Calculated properties

We ran r2SCAN+U on lithium cuprate (Immm, No. 71) and found that its maximum local magnetic moment is 0.66 μ_B, its saturation magnetisation μ_0M_s is 0.00 T and its energetic preference for ferromagnetism over the lowest-lying alternative ordering is -3 meV per magnetic atom. When it is measured, the ordered moment is 0.96 μB (orthorhombic Immm, for Cu, powder neutron diffraction) and the saturation moment per atom is 0.198 μB (single crystal, in a saturating field, 1.45 K, pulsed-field magnetization to 60 T).

We ran r2SCAN on Pd8AuAl (P4/m) (remark: the magnetic order is undecided) and found that its maximum local magnetic moment is 0.08 μ_B, its saturation magnetisation μ_0M_s is 0.04 T, its unsigned degree of spin polarisation at EF is 17 % and its energetic preference for ferromagnetism over the lowest-lying alternative ordering is 0.0 meV per magnetic atom.

When MgTiVO4 (P4_122, No. 91) is calculated with r2SCAN+U, the maximum local magnetic moment is 2.04 μ_B, the saturation magnetisation μ_0M_s is 0.00 T and the energetic preference for ferromagnetism over the lowest-lying alternative ordering is -101 meV per magnetic atom.

When BaLaV2O6 (P4/nmm, No. 129) is calculated with r2SCAN+U, the maximum local magnetic moment is 1.37 μ_B, the saturation magnetisation μ_0M_s is 0.00 T and the energetic preference for ferromagnetism over the lowest-lying alternative ordering is -10 meV per magnetic atom.

When Ga2TaSe5 (C2, No. 5) is calculated with r2SCAN+rVV10, the maximum local magnetic moment is 0.38 μ_B and the saturation magnetisation μ_0M_s is 0.00 T.

When Rb2NiO2 (I4/mmm, No. 139) is calculated with r2SCAN+U, the maximum local magnetic moment is 1.35 μ_B, the saturation magnetisation μ_0M_s is 0.00 T and the energetic preference for ferromagnetism over the lowest-lying alternative ordering is -4 meV per magnetic atom.

We ran r2SCAN on τ-boride Ti3Co20B6 and found that its maximum local magnetic moment is 1.52 μ_B, its saturation magnetisation μ_0M_s is 0.95 T, its unsigned degree of spin polarisation at EF is 24 % and its energetic preference for ferromagnetism over the lowest-lying alternative ordering is 62 meV per magnetic atom. Experimentally, Ti3Co20B6 (phase not stated) has a saturation moment per atom of 0.469 μB (4.2 K, at 1.8 T).

We ran r2SCAN on NdCoSi (P4/nmm, No. 129) (remark: 4f moments left out) and found that its maximum local magnetic moment is 0.87 μ_B, its saturation magnetisation μ_0M_s is 0.00 T, its unsigned degree of spin polarisation at EF is 0.00 % and its energetic preference for ferromagnetism over the lowest-lying alternative ordering is -11 meV per magnetic atom.

When MnFeP2 (Pmc2_1, No. 26) is calculated with r2SCAN, the maximum local magnetic moment is 2.03 μ_B, the saturation magnetisation μ_0M_s is 0.00 T, the unsigned degree of spin polarisation at EF is 0.00 % and the energetic preference for ferromagnetism over the lowest-lying alternative ordering is -63 meV per magnetic atom.

We ran HSE06 on MnZr7Mo8O32 (P1, No. 1) (remark: the magnetic order is undecided) and found that its maximum local magnetic moment is 4.27 μ_B, its saturation magnetisation μ_0M_s is 0.20 T and its energetic preference for ferromagnetism over the lowest-lying alternative ordering is -8 meV per magnetic atom.

When ZrNbF6 (Fm-3m, No. 225) is calculated with r2SCAN, the maximum local magnetic moment is 1.50 μ_B, the saturation magnetisation μ_0M_s is 0.00 T and the energetic preference for ferromagnetism over the lowest-lying alternative ordering is -17 meV per magnetic atom.

We ran r2SCAN+U on BaCuFeF6 (P21/c) and found that its maximum local magnetic moment is 3.47 μ_B, its saturation magnetisation μ_0M_s is 0.00 T and its energetic preference for ferromagnetism over the lowest-lying alternative ordering is -6 meV per magnetic atom.

When Fe3InRh2O9 (R-3c) is calculated with r2SCAN+U, the maximum local magnetic moment is 3.76 μ_B, the saturation magnetisation μ_0M_s is 0.00 T and the energetic preference for ferromagnetism over the lowest-lying alternative ordering is -231 meV per magnetic atom.

When LaMg2MnP3 (P6_3/mmc, No. 194) is calculated with r2SCAN+rVV10, the maximum local magnetic moment is 4.07 μ_B, the saturation magnetisation μ_0M_s is 0.00 T and the energetic preference for ferromagnetism over the lowest-lying alternative ordering is -98.4 meV per magnetic atom.

We ran r2SCAN on NbCr2C2 (Cmcm, No. 63) and found that its maximum local magnetic moment is 2.22 μ_B, its saturation magnetisation μ_0M_s is 0.00 T, its unsigned degree of spin polarisation at EF is 0.00 % and its energetic preference for ferromagnetism over the lowest-lying alternative ordering is -161 meV per magnetic atom.

When Sc6CuAl3 (C2/m, No. 12) is calculated with r2SCAN, the maximum local magnetic moment is 0.24 μ_B, the saturation magnetisation μ_0M_s is 0.00 T, the unsigned degree of spin polarisation at EF is 0.00 % and the energetic preference for ferromagnetism over the lowest-lying alternative ordering is -24 meV per magnetic atom.